Calculations on iridarsenite (IrAs₂) with r2SCAN yield a bulk over shear modulus of 1.51, a longitudinal sound speed of 5.43 km/s, a transverse sound speed of 3.22 km/s, a mean sound speed of 3.57 km/s, a Debye temperature of 408 K and a minimum lattice thermal conductivity of 0.97 W/(m K).
Calculations on YNi4Ag in F-43m with r2SCAN yield a volume of 14 Å³/atom.
Calculations on P4/mmm NbRu(101) on I41md NbAs(001) with r2SCAN+rVV10 yield a shortest distance across of 2.45 Å.
Calculations on SrMn₂Sb₂ in P3̄m1 with PET-OMat-S (machine-learned potential) (remark: not the ground state; doubtful: it relaxed to a cell whose proportions differ from the given one's by over 8%) yield a lowest optical phonon at the zone centre (negative if imaginary) of 54.30 cm⁻¹.
Calculations on ordered BaZr₀.₅Ti₀.₅S₃ in R3̄m with r2SCAN (remark: has imaginary modes; without LO-TO splitting) yield a highest zone-center phonon of 455 cm-1.
Calculations on orthorhombic ZnSb in Pbca with HSE06+D3 yield a computed band gap of 0.6 eV. Experiment gives it a band gap of 0.5 eV.
With r2SCAN+rVV10 with HSE06 band edges, we obtain for a V_Ga center in ordered CuIn₀.₅Ga₀.₅TeSe in C2 (remark: further charges may be stable) a transition level above valence band (-1/-2) of 0.32 eV and a transition level below conduction band (-1/-2) of 0.66 eV.
Calculations on VN in I41md with r2SCAN yield a bulk modulus of 357 GPa. Experiment gives VN (Fm-3m) a bulk modulus of 267.7 GPa (film, from elastic constants measured by line-focus acoustic microscopy).
With r2SCAN, we obtain for a perovskite-type CeRh₃B(1 1 1) slab (top layer B, then CeRh₃ and, on the other side, top layer CeRh₃, then B) a mean surface energy of 1.90 J/m² and a mean tensile surface stress averaged over directions of 2.3 N/m.
With a hydrogen-like model (on r2SCAN's band mass), we obtain for a Hᵢ center in Ca₆Sn₂O in Fm3̄m (remark: a hydrogen-like estimate) a defect's donor level, below the conduction-band bottom of 0.00 eV and a defect's deepest level, from the nearer band edge of 0.00 eV.
With r2SCAN, we obtain for In8Ga in I4/mmm an interband ε2 (3 eV) of 4.4 and an interband ε2 (5 eV) of 0.91.
With r2SCAN, we obtain for FrK₂CoO₂ in I4/mmm a formation energy of -1.2 eV/atom.
Calculations on Y₃RhCu₃ in C2/m with r2SCAN yield a permittivity at 633 nm (ε1) of -4.4 and a permittivity at 633 nm (ε2) of 18.
With r2SCAN+rVV10, we obtain for K2MgTe2 in Ibam a field gradient Vzz (K) of -0.91 ×10²¹ V/m², a field gradient's asymmetry (K) of 0.10, a quadrupole coupling size (K) of 1.33 MHz, a highest NQR line (K) of 0.665 MHz, a field gradient Vzz (Mg) of -0.29 ×10²¹ V/m² and a field gradient's asymmetry (Mg) of 0.16.
With r2SCAN, we obtain for Pt₅ZnSi in P4/mmm a bulk modulus of 227 GPa.
With r2SCAN, we obtain for BaIn₂Ga₂ in I4/mmm an absorption of a small sphere in water (400 to 700 nm) of 11 μm²/μm³ and an absorption of a small sphere in water (700 to 1350 nm) of 4.9 μm²/μm³.
With r2SCAN + SOC, we obtain for La2HfN2S2 in I4/mmm (remark: The undoped crystal's own electrons and holes change the coefficient by 10 μV/K or more up to 10¹⁸ per cm³ at 900 K, and the second set's often at heavier doping and lower temperature too. Those values hang on the gap, and on giving electrons and holes the same relaxation time. r2SCAN usually makes a gap too narrow. HSE06 gives these bands a gap of 1.62 eV) a undoped conductivity over relaxation time (600 K) of 0.00027 ×10¹⁸ per Ω m s and a undoped conductivity over relaxation time (900 K) of 0.014 ×10¹⁸ per Ω m s.
Calculations on Sc₄Zn₃In in R3̄m with r2SCAN yield a volume of 19 Å³/atom.
With r2SCAN, we obtain for Cu₃MnSe₂S₂ in Cmm2 (at 300 K) a frequency below which heat is carried (50%) of 32 cm-1 and a frequency below which heat is carried (90%) of 63 cm-1.
Calculations on CrZrTe4 in P2/m with r2SCAN+rVV10 yield a resistivity times mean free path along worst axis of 44.5 ×10⁻¹⁶ Ω m² and a spin polarisation of current of 7 %.
Calculations on ordered In₀.₅Ga₀.₅N in Pmc2₁ with r2SCAN yield a lattice constant a of 3.349 Å, a lattice constant b of 5.861 Å, a lattice constant c of 5.462 Å, a density of 6.585 g/cm³ and a mean distance to the nearest neighbour of 2.003 Å.
With r2SCAN+rVV10, we obtain for ReCl₆ in R3̄ an absorption of a small sphere in water (400 to 700 nm) of 29 μm²/μm³ and an absorption of a small sphere in water (700 to 1350 nm) of 3.5 μm²/μm³.
Calculations on ScZrGa₄ in Immm with r2SCAN yield a states at the Fermi level per eV per atom of its element (Sc 3d) of 0.56, a states at the Fermi level per eV per atom of its element (Zr 4d) of 0.55, a states at the Fermi level per eV per atom of its element (Ga 4s) of 0.028 and a states at the Fermi level per eV per atom of its element (Ga 4p) of 0.13.
With GW (G₀W₀@PBEsol), we obtain for CN₂OS₂ in P2₁2₁2₁ (at 2 GPa) a computed smallest direct gap of 4.395 eV.